Calculated properties

Crystal; Symmetry; System; Theory; Result; lab value
LaPtH5; No. 4; -; PET-OMat, harmonic, at constant volume, on a structure that the potential relaxed and DFT didn't; harmonic phonon heat capacity at 298 K calculated with a machine-learned potential 88.2 J/(mol K); -
GdNi2B6; No. 71; -; a learned potential, quasi-harmonic to first order, at constant pressure, on a structure that the potential relaxed and DFT didn't; constant-pressure heat capacity at 300 K from a machine-learning potential 153.9 J/(mol K); -
B1 CdO; -; under 8 GPa; DFT (PBEsol); "isotropically averaged linear thermal expansion coefficient (TEC) at 300 K 8.972 10⁻⁶/K; Grüneisen γ(300 K) 1.692; constant-pressure heat capacity (Cp) at 300 K 44.32 J/(mol K); entropy at 298.15 K 53.40 J/(mol K)"; "CdO (B1, Fm-3m) at ambient pressure: heat capacity 43.43 J/(mol K) (298 K); CdO (Fm-3m) at ambient pressure: linear thermal expansion coefficient 14.33 10⁻⁶/K (305 to 1005 K); CdO (monteponite, Fm-3m) at ambient pressure: standard entropy 54.8 J/(mol K) (298.15 K)"
ScTiO3; R3c; double counting: following, kelvin: 600; PBEsol+DMFT at 600 K; "magnetic-ion share of the DMFT DOS at the gap edge where that share is smaller (0 if gapless or if a wide band sets the gap) 0.0 %; electronic heat capacity coefficient by DMFT 38.0 mJ/(mol K²)"; -
zinc-blende BeSe; F-43m; -; PET-OMAD-S (machine-learned potential); "isotropically averaged linear thermal expansion coefficient (TEC) at 300 K 7.113 10⁻⁶/K; Grüneisen γ(300 K) 0.835; constant-pressure heat capacity (Cp) at 300 K 39.68 J/(mol K); entropy at 298.15 K 43.70 J/(mol K)"; -
cubic CdF2; -; -; PET-OMAD-S (machine-learned potential); "lowest zone-center optical phonon frequency (negative if imaginary) 217.8 cm-1; isotropically averaged linear thermal expansion coefficient (TEC) at 300 K 18.88 10⁻⁶/K; Grüneisen γ(300 K) 2.104; constant-pressure heat capacity (Cp) at 300 K 69.96 J/(mol K); entropy at 298.15 K 85.59 J/(mol K)"; linear thermal expansion coefficient 21.3 10⁻⁶/K (295 K, X-ray diffraction), Grüneisen parameter 2.45, heat capacity 66.99 J/(mol K) (fluorite, 295 K), standard entropy 77.4 J/(mol K) (single crystal, 298 K)
Nd(OH)3·H2O; No. 11; -; a learned potential, harmonic, at constant volume, on a structure that the potential relaxed and DFT didn't; harmonic phonon heat capacity at 298 K calculated with a machine-learned potential 133 J/(mol K); -
epsilon-HfH2; I4/mmm; -; PBEsol, harmonic; "top-to-bottom frequency ratio of the lowest-lying gap in the PBEsol phonon spectrum (1 when there is no gap) 5.45; zero-point vibrational energy calculated with PBEsol 159.9 meV per atom; phonon entropy at 298 K calculated with the PBEsol functional 41.1 J/(mol K); constant-volume heat capacity at 298 K (PBEsol, harmonic approximation) 29.1 J/(mol K)"; -
Ba2SrTeO6; R-3; -; PBEsol, harmonic, at constant volume; constant-volume heat capacity at 298 K (PBEsol, harmonic approximation) 205 J/(mol K); -
TaRhCo2; No. 123; -; PET-OMAD-S (machine-learned potential); "lowest zone-center optical phonon frequency (negative if imaginary) 138.5 cm-1; isotropically averaged linear thermal expansion coefficient (TEC) at 300 K 5.502 10⁻⁶/K; Grüneisen γ(300 K) 1.300; constant-pressure heat capacity (Cp) at 300 K 93.56 J/(mol K); entropy at 298.15 K 118.36 J/(mol K)"; -
wurtzite BP; -; -; r2SCAN, quasi-harmonic to first order, at constant pressure; r2SCAN isobaric heat capacity at 300 K 29.4 J/(mol K); BP (F-43m): heat capacity 29.6 J/(mol K) (300 K)
hexagonal TiB2; -; -; r2SCAN, harmonic, at constant volume; C_V(298 K) from r2SCAN harmonic phonons 43.2 J/(mol K); heat capacity 10.551 cal/(mol K) (298 K)
KAgBi2S4; No. 36; -; PBEsol, harmonic; "phonon entropy at 298 K calculated with the PBEsol functional 328.0 J/(mol K); lowest phonon frequency at cell-doubling q-points (PBEsol, negative if imaginary) 15 cm-1; ω_max(Γ) (PBEsol, no NAC) 272 cm-1; mean vibrational frequency calculated with the PBEsol functional 137 cm-1; zero-point vibrational energy calculated with PBEsol 25.4 meV per atom; top-to-bottom frequency ratio of the lowest-lying gap in the PBEsol phonon spectrum (1 when there is no gap) 1"; -
wurtzite LaN; -; -; r2SCAN, harmonic, at constant volume; C_V(298 K) from r2SCAN harmonic phonons 43.6 J/(mol K); LaN (Fm-3m): heat capacity 11 cal/(mol K) (293 K)
CdZn2Se2Te; No. 156; -; DFT (PBEsol); entropy at 298.15 K 242.28 J/(mol K); -
antifluorite K2Te; -; -; DFT (PBEsol); "lowest zone-center optical phonon frequency (negative if imaginary) 105.0 cm-1; isotropically averaged linear thermal expansion coefficient (TEC) at 300 K 27.67 10⁻⁶/K; Grüneisen γ(300 K) 1.292; constant-pressure heat capacity (Cp) at 300 K 75.96 J/(mol K); entropy at 298.15 K 144.60 J/(mol K)"; -